Compound; Space group; Case; measured; Theory; Remark; Result
Li7NbO6; R3; Ti_Nb; -; DFT-HSE06; The perfect crystal gains by a distortion that a defect or a carrier set off in another calculation, so it is probably unstable at 0 K, and these numbers are for the undistorted form; "(0/-1) CTL above the VBM 1.16 eV; (0/-1) CTL below the CBM 4.20 eV"
LaMg4Pt; Pmma; -; -; DFT-r2SCAN; -; "La-5d N(EF) per eV per La atom 1.74; La-4f N(EF) per eV per La atom 0.15; Pt-5d N(EF) per eV per Pt atom 0.18"
Li2SmSbSe4; P2/m; -; -; DFT-HSE06; 4f levels left out; theoretical bandgap energy 1.5 eV
Sr3RhC3P2N; Pm; -; -; DFT-HSE06; -; "density ρ 3.672 g cm⁻³; mean NN distance 1.922 Å; lattice constant a 9.236 Å; b 5.679 Å; cell length c 9.247 Å; β (conventional cell) 117.0 deg"
ScV2Ga4; I4/mmm; -; -; PBEsol+DMFT; -; "highest long-lived on-site d-electron moment in the paramagnetic (PM) phase 0.282 Bohr magnetons; maximum instantaneous local moment of a d shell 1.919 Bohr magnetons"
Ba2AgP; R-3m; -; -; DFT (LDA); -; "direction-averaged hole mass mh (harmonic mean) 0.854 m_0; modulus of rigidity (Hill average) 13.73 GPa; polycrystalline Young's modulus (Hill) 35.54 GPa; C11 49.96 GPa; C12 16.96 GPa"
SrO4Cl2; Ccce; two-dimensional (2D) nanosheet, 1 ML; -; r2SCAN+D3(BJ); -; cleavage energy 0.3 J/m²
Al4(P2S6)3; C2; V_S, direct coordinates 0.08 0.02 0.76, Wyckoff symbol 4c; -; DFT-HSE06; -; "(+1/0) CTL above the VBM 0.33 eV; (+1/0) CTL below the CBM 2.87 eV"
iridium trifluoride; C2/m; -; Ir2F6 (R-3c): formation enthalpy = -1013 kJ/mol (0 K); r2SCAN+rVV10; -; "formation energy relative to the convex hull 102 meV atom⁻¹; energy of cohesion 4.01 eV/atom; density ρ 7.78 g cm⁻³; spin-orbit-corrected formation energy per atom -1.472 eV/atom"
MgHg2Te3; Cc; -; -; r2SCAN and r2SCAN+rVV10; -; "high-frequency dielectric constant 9.27; lattice contribution to the permittivity ε_latt 6.11; refraction index 3.05; refractive index anisotropy (Δn) 0.040; normal-incidence reflectance below the band gap 0.256; electronic polarizability volume 36.0 Å³ per formula unit"
ScNbRh6; P-6m2; -; -; DFT-r2SCAN; -; "magnitude of e²qQ/h at the Nb site 5.35 MHz; frequency of the uppermost Nb NQR line 0.892 MHz"
RbGaPH; P3m1; -; -; DFT-r2SCAN; -; V/N 21 Å³ per atom
Pm-3m CsBr(110) on I-42d CuGaS2(110); -; -; -; r2SCAN+rVV10 with HSE06 band edges; -; "VBM of the film relative to the substrate -2.22 eV; CBM of the film relative to the substrate 1.16 eV"
K2Pu2TiS6; C2/m; -; -; r2SCAN+rVV10; -; "saturation magnetization 0.40 T; spin polarization P at the Fermi energy 100 %"
YMgInGa; Pmmm; -; -; DFT-r2SCAN; -; "real dielectric function ε1(633 nm) -11; imaginary part of the dielectric function at 633 nm 33"
tetragonal MoSi2(001)/rhombohedral NaHF2(01-12) stack; -; -; -; r2SCAN+rVV10; -; "d_min (film–substrate) 1.77 Å; interfacial dipole energy 1.54 eV"
cubic TaN(100)/C15 ScNi2(100) stack; -; -; -; r2SCAN+rVV10; -; "interfacial work of separation 3.06 J/m²; d_min (film–substrate) 1.87 Å; work function of the film minus that of the substrate -0.71 eV"
K2Sb2SSe3; P1; -; -; DFT-r2SCAN; -; enthalpy of formation -0.8 eV/atom
ZrCr2; Cmcm; -; -; DFT-r2SCAN; -; total magnetic moment per atom 0.0 Bohr magnetons per atom
MgCdSSe(110); P4/mmm; film thickness 10.9 Å; -; r2SCAN+SOC; -; surface electron affinity (EA) 4.6 eV
Li3YNp2Se6; C2/m; -; -; DFT-r2SCAN; -; "distance between the nearest lithium and selenium atoms 2.83 Å; distance between the nearest yttrium and selenium atoms 2.87 Å; distance between the nearest neptunium and selenium atoms 2.93 Å"
Ba3Rh7Zn2; R-3m; -; -; DFT-r2SCAN; -; "Ba-5d N(EF) per eV per Ba atom 0.17; Rh-4d N(EF) per eV per Rh atom 1.18; Zn-3d N(EF) per eV per Zn atom 0.024"
α-molybdenum ditelluride; -; -1% (0001) biaxial strain; unstrained MoTe2 (P63/mmc): smallest direct gap = 1.03 eV (room-temperature photoluminescence); rev-vdW-DF2; -; theoretical direct band gap 1.104 eV
Fe6AlGe; P4/mmm; -; -; DFT-r2SCAN; -; "G 66 GPa; Young's modulus (Y) 175 GPa"